DFT results

Q: What does r2SCAN+rVV10 give for GdZn3N16H32SeCl7 in Pm (remark: the magnetic order is undecided)?
A: The largest atomic moment is 6.93 μB, the magnetisation is 0.14 T and the lead of parallel spins over the best other order is 0.0 meV per magnetic atom.

Q: What does r2SCAN meta-GGA give for triclinic BaLa5Ga3 in P1, triclinic (remark: the magnetic order is undecided)?
A: The largest atomic moment is 0.25 μB, the magnetisation is 0.02 T and the size of the spin polarisation at Fermi level is 10 %.

Task: estimate the r2SCAN meta-GGA result for Mn3NiSi4 in P21.
Answer: largest atomic moment 2.19 μB, magnetisation 0.00 T, size of the spin polarisation at Fermi level 0.00 % and lead of parallel spins over the best other order -15.5 meV per magnetic atom

Task: estimate the r2SCAN meta-GGA result for tetragonal Sr2IrO4 in I41/acd, tetragonal (remark: the magnetic order is undecided).
Answer: largest atomic moment 0.47 μB, magnetisation 0.12 T, size of the spin polarisation at Fermi level 81 % and lead of parallel spins over the best other order 0.0 meV per magnetic atom
In the lab, Sr2IrO4 (I41/acd) shows an ordered moment of 0.36 μB (tetragonal layered perovskite, single crystal, for Ir, single-crystal neutron scattering) and a saturation moment per atom of 0.02 μB (weak ferromagnetic net moment from canted spins).

Task: estimate the DFT (PBEsol) result for cubic MoMn in Fd-3m, cubic.
Answer: largest atomic moment 1.75 μB, magnetisation 0.00 T, size of the spin polarisation at Fermi level 0.00 % and lead of parallel spins over the best other order -26 meV per magnetic atom

Task: estimate the r2SCAN+rVV10 result for Co2PtS3 in P-4m2.
Answer: largest atomic moment 2.09 μB and magnetisation 0.00 T

Task: estimate the r2SCAN meta-GGA result for tetragonal Cr6PdGa4 in P4/mmm, tetragonal.
Answer: largest atomic moment 3.20 μB, magnetisation 0.00 T and size of the spin polarisation at Fermi level 0.00 %

Task: estimate the r2SCAN meta-GGA result for tetragonal Sr5Pb3F in I4/mcm, tetragonal.
Answer: largest atomic moment 0.09 μB, magnetisation 0.03 T, size of the spin polarisation at Fermi level 47 % and lead of parallel spins over the best other order 7 meV per magnetic atom

Q: What does r2SCAN+rVV10 give for monoclinic AgZn3ScSe5 in Pm, monoclinic (remark: the magnetic order is undecided)?
A: The largest atomic moment is 0.06 μB, the magnetisation is 0.00 T and the size of the spin polarisation at Fermi level is 18 %.

Q: What does r2SCAN meta-GGA give for black dioptase (CuSiO3)?
A: The largest atomic moment is 0.67 μB, the magnetisation is 0.00 T and the lead of parallel spins over the best other order is -22.3 meV per magnetic atom.

Q: What does r2SCAN+U give for rhombohedral UV(BO3)2 in R-3, rhombohedral?
A: The largest atomic moment is 2.24 μB, the magnetisation is 0.53 T and the lead of parallel spins over the best other order is 9 meV per magnetic atom.

Task: estimate the r2SCAN meta-GGA result for hexagonal MnFeAs in P-62m, hexagonal.
Answer: largest atomic moment 3.74 μB, magnetisation 0.00 T, size of the spin polarisation at Fermi level 0.00 % and lead of parallel spins over the best other order -5 meV per magnetic atom
Experiment gives MnFeAs (Cu2Sb type, P4/nmm) an ordered moment of 3.6 μB (for Mn, M(II) site, mainly Mn).